Calculated properties

| Compound | Symmetry | System | Functional | Remark | Highest optical phonon frequency at Γ [cm⁻¹] | expt. |
|---|---|---|---|---|---|---|
| CaYAgTeSe$_{2}$ | Cmcm | - | r2SCAN+rVV10 | has imaginary modes; without LO-TO splitting | 206 | - |
| Cs3Sr2USe6 | C2/m | - | r2SCAN+rVV10 | without LO-TO splitting | 184 | - |
| Al4N3P | Pm | +1.5% biaxial strain in the (001) plane | HISS | without LO-TO splitting | 740 | - |
| Rb$_{2}$ZnGeTe$_{4}$ | I-42m | - | DFT-PBEsol | without LO-TO splitting | 228 | - |
| strontium tantalum hydride SrTaH$_{7}$ | P2$_{1}$/m | - | PET-MAD-S 1.6 (machine-learned potential) | without LO-TO splitting | 1796 | - |
| lithium bismuth titanium oxide LiBiTi$_{2}$O$_{6}$ | P4mm | - | r2SCAN+D3(BJ)-ATM | without LO-TO splitting | 812 | - |
| Ba2SrSeO6 | Fm-3m | - | DFT-PBEsol | without LO-TO splitting | 716 | - |
| Hf$_{2}$PdAl$_{3}$ intermetallic | R-3m | - | DFT-PBEsol | without LO-TO splitting | 475 | - |
| barium yttrium gallium telluride Ba$_{2}$YGaTe$_{5}$ | Cmc2$_{1}$ | - | r2SCAN+rVV10 | without LO-TO splitting | 233 | - |
| La$_{5}$NS$_{4}$ | R-3m | - | DFT-PBEsol | without LO-TO splitting | 296 | - |
| TlSbF$_{4}$ | C2 | -2% isotropic strain within the (001) plane | MACE-MPA-0 (machine-learned potential) | without LO-TO splitting | 480 | - |
| rubidium mercury scandium fluoride RbHgScF$_{6}$ | P312 | - | SevenNet-0 (machine-learned potential) | without LO-TO splitting | 440 | - |
| Si2CSn | Fmm2 | +3% biaxial strain in the (010) plane, other dimensions held | PET-OMAD-S (machine-learned potential) | without LO-TO splitting | 645 | - |
| ordered In$_{0.5}$Ga$_{0.5}$N | I-42d | - | DFT-r2SCAN | without LO-TO splitting | 649 | - |
| Ac3O4I | P4/mmm | - | DFT-r2SCAN | without LO-TO splitting | 490 | - |
| Mn$_{2}$FePb intermetallic | P4/mmm | - | MACE-MPA-0 (machine-learned potential) | doubtful: it relaxed to a cell whose proportions differ from the given one's by over 8%; without LO-TO splitting | 161 | - |
| C$_{8}$H$_{18}$N$_{2}$O$_{4}$ | C2/m | - | r2SCAN+D3(BJ) | without LO-TO splitting | 3139 | - |
| alpha-dilithium oxide | - | - | DFT-PBEsol | without LO-TO splitting | 535 | highest zone-centre phonon 520 cm⁻¹ (antifluorite, powder, Raman spectroscopy) |
| V3B2 | P4/mbm | - | DFT-r2SCAN | without LO-TO splitting | 770 | - |
| B2 PdCu | Pm-3m | - | DFT-PBEsol | without LO-TO splitting | 223 | - |
| Mn$_{3}$FeCo$_{4}$ intermetallic | P4/mmm | - | PET-OMat-S (machine-learned potential) | without LO-TO splitting | 291 | - |
| La2AgAuIn2Ga4 | C2 | +1.6% biaxial strain in the (001) plane | PET-OMat-S (machine-learned potential) | without LO-TO splitting | 209 | - |
| Co2NiAl | P4/mmm | at 6 GPa | DFT-PBEsol | without LO-TO splitting | 376 | - |
| nickel(II) niobate | Pbcn | - | r2SCAN+U | without LO-TO splitting | 878 | highest zone-centre phonon 882 cm⁻¹ (columbite, orthorhombic, powder, 300 K, micro-Raman) |
| Na$_{2}$LiCa$_{6}$N$_{3}$Te$_{3}$ | C2/m | - | PET-OMat-S (machine-learned potential) | without LO-TO splitting | 408 | - |
| tetragonal CePdAl$_{3}$ | - | - | PET-OMat-S (machine-learned potential) | without LO-TO splitting | 342 | - |
| Nb$_{3}$Ga$_{2}$ intermetallic | P4/mbm | - | DFT-HSE06 | without LO-TO splitting | 323 | - |
| cesium cobalt fluoride Cs$_{3}$Co$_{2}$F$_{9}$ | C2/c | - | r2SCAN+U | without LO-TO splitting | 563 | - |
| gold copper indium telluride AuCuIn$_{2}$Te$_{4}$ | I-42m | - | PET-OMat-S (machine-learned potential) | without LO-TO splitting | 162 | - |
| barium yttrium sulfide BaY$_{2}$S$_{3}$ | P-3m1 | - | MACE-MPA-0 (machine-learned potential) | without LO-TO splitting | 263 | - |
| cobalt distannide | Fm-3m | +1% isotropic strain within the (001) plane | DFT-HSE06 | without LO-TO splitting | 189 | - |
| YAgP$_{2}$Se$_{6}$ | P-31c | - | r2SCAN+rVV10 | without LO-TO splitting | 470 | - |